Computed values

When Br$_3$CF$_3$Ge (No. 12) is calculated with r2SCAN+rVV10, the atomic volume is 23.7 Å³ per atom.
When CuNbF6 (Fm-3m) is calculated with r2SCAN, the energy offset between the first and second valence bands is 0.00 eV.
When V2Pd8Au (C2/m) is calculated with r2SCAN, the log-log slope of magnetic moment versus volume is 1.72 and the bulk modulus −V(∂P/∂V) is 176 GPa.
We ran HSE06 on the (11-20) surface of Sr2AgO2Br (R-3m) (4.0 Å film) and found that its average nearest-neighbor distance is 2.281 angstrom, its extent of the slab's atomic coordinates along the surface normal is 2.418 angstrom and its shortest interatomic distance is 2.020 angstrom.
We ran r2SCAN+U on the β-nickel(II) oxalate (011) surface and found that its surface energy is 0.35 J m-2.
When ZnInGaO$_4$ (indium gallium zinc oxide) (No. 160) (at 300 K) is calculated with r2SCAN, the median phonon mean free path for heat conduction is 130 nm, the median v$_g$ (heat carriers) is 3.1 km/s and the median τ$_{ph}$ (heat carriers) is 40 ps.
We ran r2SCAN on Ga$_2$HfMn (No. 123) and found that its Drude plasma energy ħΩ_p is 3.68 eV, its RMS Fermi velocity is 5.00 ×10⁵ m/s, its ρ·λ is 20.2 ×10⁻¹⁶ Ω m², its lowest free-carrier plasma energy is 3.55 eV, its plasma frequency along the direction where it is highest is 3.74 eV and its ρ$_{0λ}$ along the best axis is 19.4 ×10⁻¹⁶ Ω m².
When C7H5Cl2NO2 (P212121) is calculated with r2SCAN+rVV10 shifted to the HSE06 gap, the static index of refraction (electronic only) is 1.80, the ion-clamped dielectric constant is 3.22, the n(589 nm) is 1.84, the long-wavelength refractive-index anisotropy is 0.042, the birefringence (λ = 589 nm) is 0.052 and the reciprocal dispersive power is 22.
When the AgIrO$_6$Sr$_2$ (001) surface (No. 2) (Sr$_2$O$_2$ termination above O and AgIrO$_2$, from the bulk band edges) is calculated with r2SCAN, the surface ionization energy is 3.50 eV.
We ran r2SCAN on ordered Mg$_{0.5}$Cd$_{0.5}$Te (No. 156) and found that its powder SHG coefficient is 17.3 pm/V, its maximum second-order NLO coefficient d for co-polarized fundamental and SH waves is 27.0 pm/V and its Miller coefficient is 0.137 pm/V.
We ran r2SCAN+rVV10 on Hg2SnSe4 (I-4) and found that its root-mean-square displacement of Hg along one axis at 0 K is 0.046 angstrom, its root-mean-square displacement of Sn along one axis at 0 K is 0.040 angstrom and its root-mean-square displacement of Se along one axis at 0 K is 0.046 angstrom.
We ran r2SCAN on non-crystalline Ta$_{13.4}$Zr$_{11.8}$Ti$_{5.9}$O$_{68.9}$ (remark: a learned potential made the glass) and found that its dielectric constant κ (static) is 23.807.
When AlC$_2$GeNb$_4$ (No. 187) is calculated with r2SCAN, the ħω_p (intraband, unscreened) is 4.10 eV, the minimum unscreened plasma energy over polarizations is 1.85 eV, the lowest plasmon energy is 20.94 eV, the solar absorptivity of the opaque material is 45 %, the visible light transmittance of a 10 nm film is 26 % and the spectral width of the hyperbolic regime is 0.00 eV.
We ran r2SCAN on AgO$_8$Se$_2$Zn (No. 12) and found that its Néel point is 6.5 K, its magnetic transition temperature (MFA) is 32 K and its paramagnetic Curie–Weiss temperature is -37 K.
When H$_6$IrMgNa (No. 215) is calculated with r2SCAN, the mean Bader charge on sodium atoms is 0.86 e, the mean Bader charge on magnesium atoms is 1.72 e, the mean Bader charge on iridium atoms is -0.28 e and the mean Bader charge on hydrogen atoms is -0.38 e.
We ran r2SCAN on Ca$_2$MoO$_4$ (No. 61) and found that its average spin moment per Mo atom including induced moments is 1.79 Bohr magnetons.
We ran LDA on Li4V4Os4SnPb3 (P-43m) (remark: doubtful: it includes the strain energy of another functional's geometry) and found that its E$_f$ is 0.06 eV/atom.
We ran r2SCAN+rVV10 on BrCl$_3$CsRe (No. 40) and found that its effective mass of electrons is 37.00 m0.
We ran r2SCAN on CSc$_4$SeTe$_2$ (No. 10) and found that its elastic stiffness C46 is 8.0 GPa.
When double perovskite IrLa$_2$NaO$_6$ is calculated with r2SCAN, the atomic volume is 13.4 Å³ per atom. Experimentally, it has a volume of 13.35 Å³/atom (diffraction).
We ran r2SCAN shifted to the HSE06 gap on AlMgS$_7$Y$_3$ (No. 173) and found that its photon energy hν at the 1 per micron onset of direct absorption is 3.91 eV, its theoretical E$_{onset}$ − E$_g$ is 0.39 eV, its photon energy hν at the 10 per micron onset of direct absorption is 4.11 eV, its α$_{dir}$(589 nm) is 0.00 per μm and its ideal solar conversion efficiency of a 0.5 micron thick PV cell without phonon-assisted absorption is 0.1 %.
We ran r2SCAN+D4 on the S$_2$Sb$_2$Te (301) surface (No. 62) and found that its surface energy is 0.17 J m-2.
When Br$_{12}$CdGe$_5$ (No. 12) is calculated with r2SCAN+rVV10, the E$_f$ is -0.63 eV/atom.
When AuBaSr (No. 61) is calculated with r2SCAN, the minimum Sr–Au interatomic distance is 3.19 angstrom and the minimum Ba–Au interatomic distance is 3.29 angstrom.